When NbCrSi (space group Pnma) is calculated with r²SCAN, the calculated E_gap is 0.00 eV. When the silver copper oxide Ag2Cu2O3 (space group I4_1/amd) is calculated with r²SCAN, the energy separation to the next valence band of the same spin is 0.00 eV. In experiments on Hf (P63/mmc), the volume is 22.38 Å³/atom (diffraction). We ran r²SCAN on beta-Hf and found that its V/N is 22.2 Å^3/atom. When Mg on Y's site in BaY2Te4 (space group Pnma) (site 4c at 0.06 0.25 0.39, in the growth that favours it most) is calculated with r2SCAN+rVV10 with HSE06 band edges, the defect formation energy of the +1 charge state for E_F at the valence band edge is 1.18 eV, the defect formation energy of the 0 charge state for E_F at the valence band edge is 0.85 eV and the defect formation energy of the -1 charge state for E_F at the valence band edge is 0.89 eV.